compound	symmetry	system	theory	result	experiment
rhombohedral AcAlF6	R-3m	-	DD-r2SCANH with spin-orbit coupling	DD-r2SCANH minimum direct gap minus fundamental gap 0.00 eV	-
tetragonal Ta2Ni2Ru	I4/mmm	-	r²SCAN	transport spin polarization (negative if minority spins dominate) 0.0 %; minimum plasma frequency over all directions 1.67 eV; maximum plasma frequency over all directions 3.46 eV; resistivity–mean free path product 16.2 10⁻¹⁶ Ω m²; minimum ρλ over the transport axes 11.8 10⁻¹⁶ Ω m²; ρλ along the worst axis 66.0 10⁻¹⁶ Ω m²	-
tetragonal ordered Ga0.5Al0.5P	P-4m2	-	PBE	volume 21 Å³ per atom	-
NaMnCrTe2	I-4m2	-	r2SCAN+rVV10	volumetric mass density 4.87 g/cm³; formation energy ΔEcp relative to the most competing phases 85 meV atom⁻¹; atomization energy per atom 3.24 eV per atom	-
trigonal LiYCu2As2	P-3m1	-	r²SCAN	total magnetic moment per atom 0.0 μB per atom	-
tetragonal ScCr4N5	I4/m	-	r2SCAN+rVV10	formation energy per atom -1.2 eV per atom	-
trigonal Pt2ZrSe6	P-31m	-	r2SCAN+rVV10	volume 24 Å³ per atom	-
hexagonal ordered Ta0.5Nb0.5N	P-6m2	(2+2) SL	r²SCAN	volume 11 Å³ per atom	-
orthorhombic BiCuSeCl2	Pnma	compare: mixture	LDA	LDA equilibrium volume 21.52 Å³ per atom; E_f (LDA) -0.690 eV per atom	-
trigonal Ni6Be5Si4	P-3m1	-	PBEsol	formation energy per atom -0.5 eV per atom	-
triclinic SnGe2O5	P-1	-	r²SCAN	volume 12 Å³ per atom	-
monoclinic LiVWO6	Cm	-	r2SCAN+rVV10	volumetric mass density 5.47 g/cm³; formation energy ΔEcp relative to the most competing phases 22 meV atom⁻¹; atomization energy per atom 5.99 eV per atom	-
UPS	P4/nmm	-	r2SCAN+rVV10	volumetric mass density 8.46 g/cm³; formation energy ΔEcp relative to the most competing phases -88 meV atom⁻¹; atomization energy per atom 5.68 eV per atom; electronic DOS g(EF) 0.48 per eV per atom	-
rhombohedral VMo3O6	R32	-	r2SCAN+U	volumetric mass density 6.25 g/cm³; formation energy ΔEcp relative to the most competing phases 13 meV atom⁻¹	-
Ca3Ti2ON4	Immm	-	r2SCAN+rVV10 with independent particles and HSE06's gap, where absorption reaches 1 per μm	absorption onset (α = 1 μm⁻¹) 1.96 eV	-
triclinic Li3BO3	P-1	-	a learned potential, on a structure that the potential relaxed and DFT didn't	V_MLIP (MLIP-relaxed geometry, not DFT-relaxed) 8.84 Å³ per atom; E_f (MLIP energy and geometry, not DFT-relaxed) -2.485 eV per atom; energy relative to competing phases from a machine-learning potential, on a geometry optimized with the potential but not with DFT 54 meV atom⁻¹	Li3BO3 (P21/c): volume 8.74 Å³/atom (diffraction)
trigonal LiCrVF6	P312	-	PBE+U	formation energy per atom -3.1 eV per atom	-
tetragonal Be4AlS5	I-4	-	r²SCAN	bulk modulus 97 GPa	-
zinc-blende ZnSe	F-43m	+1.5% biaxial strain in the (001) plane	PET-MAD-S 1.6 (machine-learned potential)	volume 23 Å³ per atom	unstrained ZnSe (F-43m): volume 22.55 Å³/atom (diffraction)
rhombohedral SrYbHf2O6	R3	-	r2SCAN+rVV10	volumetric mass density 8.93 g/cm³; formation energy ΔEcp relative to the most competing phases 29 meV atom⁻¹; atomization energy per atom 7.15 eV per atom	-
hexagonal NbC	P6_3/mmc	-	r²SCAN	300 K lattice-scattering resistivity in the basal plane 56.56 micro-ohm cm; phonon-limited resistivity along the c axis at 300 K 20.89 micro-ohm cm; electron-phonon interaction constant lambda 0.965; conduction-electron mean free path at 300 K 3.375 nm	NbC (Fm-3m): resistivity 51.1 μΩ cm (298 K); NbC (cubic, Fm-3m): resistivity 51 μΩ cm; NbC (rock salt, Fm-3m): electron–phonon coupling constant 0.6 (powder, by McMillan's formula, specific heat and Tc with McMillan formula)
tetragonal Fe2NiIrAl	I4mm	-	r²SCAN	volumetric mass density 10.39 g/cm³; formation energy ΔEcp relative to the most competing phases 75 meV atom⁻¹; atomization energy per atom 5.33 eV per atom; electronic DOS g(EF) 0.75 per eV per atom	-
trigonal InSc2N3	P3m1	-	PET-OMAD-S (machine-learned potential)	formation energy per atom -1.2 eV per atom	-
tetragonal MgMn4Al8	I4/mmm	-	r²SCAN	volumetric mass density 3.88 g/cm³; atomization energy per atom 3.54 eV per atom; electronic DOS g(EF) 0.37 per eV per atom	-
orthorhombic BaGeSe3	Cmc2_1	-	r2SCAN+rVV10	volumetric mass density 5.15 g/cm³; atomization energy per atom 4.07 eV per atom	BaGeSe3 (orthorhombic): density 4.93 g/cm³ (calculated from lattice parameters)
AlB2-type VB2	-	-	r²SCAN	bulk modulus 296 GPa	bulk modulus 322 GPa
monoclinic NaBe2(BO3)F2	P2_1	-	HSE06	computed smallest direct band-gap energy Eg,dir 8.11 eV	-
orthorhombic RhCu	Pmmn	-	PBEsol	electrical resistivity at 300 K 19 micro-ohm cm	-
C15 HfW2	Fd-3m	+0.5% [111] uniaxial strain	PBEsol	lattice parameter along the a axis 7.547 Å; volumetric mass density 16.88 g/cm³; mean nearest-neighbor separation 2.818 Å; minimum first-shell distance around Hf 3.123 Å; distance from Hf to its farthest first-shell neighbor 3.281 Å; mean transverse strain ε_trans -0.149 %	unstrained HfW2 (Fd-3m): a = 7.582 Å (diffraction); unstrained HfW2 (Fd-3m): density 16.8 g/cm³ (approximate)
hexagonal ThFe3Co2	P6/mmm	-	PBE	total magnetic moment per atom 1.6 μB per atom	-
tetragonal BaIn4I6	I4/mmm	-	r2SCAN+rVV10	volume 40 Å³ per atom	-
tetragonal Ti2WAl	I4/mmm	-	r²SCAN	total magnetic moment per atom 0.0 μB per atom	-